Simulation summary

compound	space group	system	theory	remark	result	experimental value
NiAlF5	Immm	-	r2SCAN+U	-	average Bader volume of Ni 9.5 Å3; average Bader volume of Al 2.9 Å3; average Bader volume of F 13.4 Å3	-
Ta3Al5	Cmmm	-	r²SCAN	-	spectral width of the hyperbolic regime 0.00 eV; mean imaginary part of the interband dielectric function from 800 to 2500 nm 46	-
RbTl2PaTe4	P2/m	-	r2SCAN+rVV10	-	electron DOS effective mass 8.7 m0; effective density of states for electrons at T = 300 K 6.4e+20 per cm³; energy separation to the next conduction band 0.02 eV; effective mass (holes) 0.72 m0; mh* (DOS) 0.82 m0; effective density of states in the valence band at 300 K 1.9e+19 per cm³	-
CaRhAl5	P4/mmm	-	r²SCAN	-	average Ca Bader charge 1.16 e; average Rh Bader charge -4.35 e; average Al Bader charge 0.64 e	-
Ti2NiRhSb2	R3m	-	r²SCAN	-	average Bader volume of Ti 11.2 Å3; average Bader volume of Ni 15.6 Å3; average Bader volume of Rh 21.0 Å3; average Bader volume of Sb 25.0 Å3	-
Hf4AgIn	Cmmm	-	r²SCAN	-	elastic constant C44 71.2 GPa; elastic constant C55 81.8 GPa; elastic constant C66 72.6 GPa	-
GeO2	P2/m	-	HSE	-	calculated energy gap 3.96 eV	GeO2 (rutile, P42/mnm): band gap = 4.68 eV (10 K, optical absorption)
RbRa2Fe2F9	P1	-	r2SCAN+U	-	net magnetization 0.00 Bohr magnetons per atom	-
ZrTaC2	R-3m	-	r²SCAN	-	phonon energy at which the cumulative resistivity at 77 K reaches 50% of its total 16 meV	-
CsAuSe3	C2/c	-	r²SCAN	-	Fröhlich coupling constant αh 1.3; Fröhlich coupling constant αe 1.0	-
Fm-3m Cs2ZrCl6(100) covered by P-6m2 NbN(10-10)	-	-	r2SCAN+rVV10	this method failed a lab check: work of separation	work of separation (WoS) 0.184 J m-2	-
Sc3MgO	Cm	-	r²SCAN	-	average volume per atom 20.2 Å³/atom	-
melt-quenched amorphous tin zinc gallium oxide (Zn/(Sn+Zn+Ga) = 0.34, Ga/(Sn+Zn+Ga) = 0.28)	-	-	r2SCAN+rVV10	a learned potential made the glass	phonon heat capacity Cv(100 K) in the harmonic approximation 0.187 J/(g K); phonon heat capacity Cv(150 K) in the harmonic approximation 0.276 J/(g K); phonon heat capacity Cv(200 K) in the harmonic approximation 0.344 J/(g K); phonon heat capacity Cv(250 K) in the harmonic approximation 0.395 J/(g K); phonon heat capacity Cv(300 K) in the harmonic approximation 0.432 J/(g K); phonon heat capacity Cv(400 K) in the harmonic approximation 0.480 J/(g K)	-
TaMoMn4	F-43m	double counting: fixed, bands: pbesol, kelvin: 600	PBEsol+DMFT at 600 K with a fixed double counting	-	share of the density of states projected onto magnetic ions at the poorer gap edge in dynamical mean-field theory (0 if there is no gap or a wide band sets it) 0.00 %	-
a-Cu–Nb–Ti–Zr–Co (22.5 at.% Cu, 22.5 at.% Nb, 22.5 at.% Ti, 22.5 at.% Zr and 10 at.% Co)	-	-	r²SCAN	a learned potential made the glass	phonon heat capacity Cv(500 K) in the harmonic approximation 0.338 J/(g K); phonon heat capacity Cv(600 K) in the harmonic approximation 0.340 J/(g K)	-
SrGeOSe2	P212121	holes	r2SCAN with spin–orbit coupling	-	peak τ-scaled power factor σS²/τ at 300 K 3.4 ×10¹⁰ W/(m K² s); peak τ-scaled power factor σS²/τ at 600 K 7.0 ×10¹⁰ W/(m K² s); peak τ-scaled power factor σS²/τ at 900 K 10 ×10¹⁰ W/(m K² s)	-
MnAu2Cl8	C2/c	-	r2SCAN+U+rVV10	-	average on-site plus induced spin moment μs per Mn 5 μ_B	-
Sr2SnO4	P42/ncm	-	r²SCAN	without LO-TO splitting	highest Γ-point phonon frequency 761 cm⁻¹	-
ScGe0.233Ga0.767	Cmcm	random alloy	r²SCAN	-	mean first-shell distance R for Sc–Ge pairs 2.89 Å; mean first-shell distance R for Sc–Ga pairs 2.89 Å; average Ge–Ge nearest-neighbor distance 2.61 Å; mean first-shell distance R for Ge–Ga pairs 2.55 Å; average Ga–Ga nearest-neighbor distance 2.53 Å	-
BaLaIr	P3m1	-	GGA-PBEsol	without LO-TO splitting	highest Γ-point phonon frequency 134 cm⁻¹	-
Cs4As2O7	C2	-	r²SCAN	-	ΔHf -1.81 eV/atom	-
Ru2AgGe	Amm2	-	r²SCAN	the magnetic order is undecided	maximum local magnetic moment 0.21 μ_B; μ_0M_s 0.00 T; magnitude of the spin polarisation P at the Fermi energy 2 %; energy by which FM order is favored over the best competing order 2 meV per magnetic atom	-
Hf2Mn	P-3m1	-	r²SCAN	-	DOS at the Fermi level (SOC included) 0.40 per eV per atom; SOC-corrected cohesive energy 5.01 eV/atom	-
Ca2PtO4	Pbam	at 300 K	r²SCAN	-	frequency at which the normalised accumulated lattice thermal conductivity reaches 50% 85 cm⁻¹; frequency at which the normalised accumulated lattice thermal conductivity reaches 90% 241 cm⁻¹	-
monoclinic Ba2BiTaO6	-	Li-on-Bi substitution, 1 in 4	HSE	-	substitution energy -0.40 eV	-
MnNi4Ga	C2/m	-	r²SCAN	-	elastic constant C46 -4.7 GPa	-
Bi4Ge3O12	I-43d	interstitial Ge	HSE	-	E(+2/+4) - E_VBM 2.06 eV; E_CBM - E(+2/+4) 2.90 eV; E(0/+2) - E_VBM 2.85 eV; E_CBM - E(0/+2) 2.11 eV; E(-2/0) - E_VBM 3.79 eV; E_CBM - E(-2/0) 1.16 eV	-
BaCoIn3	Pm-3m	-	r²SCAN	-	ΔHf -0.28 eV/atom	-
CsRbCa2P2	P4mm	-	r2SCAN+rVV10	-	electron DOS effective mass 0.34 m0; effective density of states for electrons at T = 300 K 5e+18 per cm³; energy separation to the next conduction band 0.02 eV; effective mass (holes) 1.1 m0; mh* (DOS) 1.3 m0; effective density of states in the valence band at 300 K 3.9e+19 per cm³	-
Hf3GeC2	R-3m	(10-11) surface	r²SCAN	-	surface energy γ 2.23 J m-2	-
half-Heusler HfPtGe	-	-	GLLB-SC	-	orientationally averaged effective hole mass (harmonic average) 0.297 m0	-
Mg2Fe12P7	Pm	-	r²SCAN	-	net magnetization 0.01 Bohr magnetons per atom	-